## Hf2Ge (I4/mcm), +1.5% biaxial strain in the (001) plane
PW91 results
calculated VBM–CBM gap: 0.00 eV
lab value: unstrained Hf2Ge (I4/mcm): band gap 0 eV (metallic, no gap)

## WO2Br2 (Cc)
r2SCAN+rVV10 results
calculated VBM–CBM gap: 1.44 eV

## ZrGeSb (Pnma)
r2SCAN results
calculated VBM–CBM gap: 0.00 eV

## ZrGeP (P4/nmm)
r2SCAN results
calculated VBM–CBM gap: 0.00 eV

## TeOF2 (Cmcm)
HSE06 results
calculated VBM–CBM gap: 4.69 eV

## Cs2ThCl6 (Fm-3m)
HSE06 results
calculated VBM–CBM gap: 6.39 eV

## (NO)(ClF4) (I4cm)
HSE06+D3 results
calculated VBM–CBM gap: 3.73 eV

## Al2BAs3 (P3m1)
HSE06@PBE results
calculated VBM–CBM gap: 1.14 eV